[DFT (r2SCAN)] AlAg₂BO₄ [I-4, #82]: largest Pockels coefficient = 3.17 pm/V, largest n3r = 27.2 pm/V, largest n3r over the permittivity along the field = 2.52 pm/V
[r²SCAN+U] NiBi₂TlO₆ [R3, #146]: nearest neighbours (Ni–O) = 2.08 Å, nearest neighbours (Tl–O) = 2.20 Å, nearest neighbours (Bi–O) = 2.24 Å
[HSE06 + spin-orbit coupling] Y₇LaO₁₂ [C2/c, #15], hole-type charge carriers: Seebeck coefficient at 600 K (doping 1e+18 per cm³) = 799 μV/K, Seebeck coefficient at 600 K (doping 1e+19 per cm³) = 600 μV/K, Seebeck coefficient at 600 K (doping 1e+20 per cm³) = 402 μV/K, Seebeck coefficient at 600 K (doping 1e+21 per cm³) = 203 μV/K
[HSE06 + spin-orbit coupling] elpasolite InAgCs₂Cl₆, hole-type charge carriers: Seebeck coefficient at 300 K (doping 1e+18 per cm³) = 650 μV/K, Seebeck coefficient at 300 K (doping 1e+19 per cm³) = 451 μV/K, Seebeck coefficient at 300 K (doping 1e+20 per cm³) = 253 μV/K, Seebeck coefficient at 300 K (doping 1e+21 per cm³) = 67 μV/K
[DFT (r2SCAN)] ZnMn₃CN [P-3m1, #164]: nearest neighbours (Mn–C) = 1.96 Å, nearest neighbours (Mn–N) = 2.03 Å, nearest neighbours (Mn–Zn) = 2.68 Å
[r²SCAN+rVV10] C₇H₃NO₄Pb [P2₁/c, #14]: nearest neighbours (C–H) = 1.08 Å, nearest neighbours (C–O) = 1.24 Å, nearest neighbours (C–N) = 1.33 Å, nearest neighbours (Pb–O) = 2.42 Å
[DFT (r2SCAN)] CrAsSe [P2₁3, #198]: bulk modulus = 89 GPa
[DFT (r2SCAN)] ZnSe [P6₃/mmc, #194]: volume = 19 Å³/atom; vs experimental value: ZnSe (F-43m): volume 22.55 Å³/atom (diffraction)
[DFT (r2SCAN)] MgSeO4·3H2O [P213]: net moment = 0.0 μB/atom
[DFT (r2SCAN)] IrGa5 [I4/mcm]: bulk modulus = 105 GPa
[DFT (r2SCAN)] SnAgMg₂ [P4/mmm, #123]: unscreened plasma energy of free electrons = 8.56 eV, least unscreened plasma energy over polarisations = 8.27 eV, lowest plasmon = 11.65 eV, plasmonic quality −ε1/ε2 at 633 nm = 1.2, sunlight absorbed by an opaque piece = 15 %, daylight through a 10 nm film = 24 %
[r²SCAN+rVV10] PdAs₂ (110)/LaLuO₃ (001) junction (remark: this method failed a lab check: work of separation): work of separation = 1.21 J/m²
[the RPA on formation and cohesion (on r²SCAN's orbitals)] rocksalt ZrN: cohesive energy by the RPA = 7.20 eV per atom; vs experimental value: cohesive energy 335 kcal/mol, or 7.26 eV per atom
[DFT (r2SCAN)] Pt₃Co [Pmm2, #25]: interband ε2 (3 eV) = 14, interband ε2 (5 eV) = 6.1
[DFT (r2SCAN)] Ba6IrAg [P-31c]: bulk modulus = 12 GPa
[DFT (r2SCAN)] Bi6TiV2O16 [C2] (remark: signs depend on the cell's orientation): Pockels coefficient (r41) = 1.45 pm/V, Pockels coefficient (r52) = -0.34 pm/V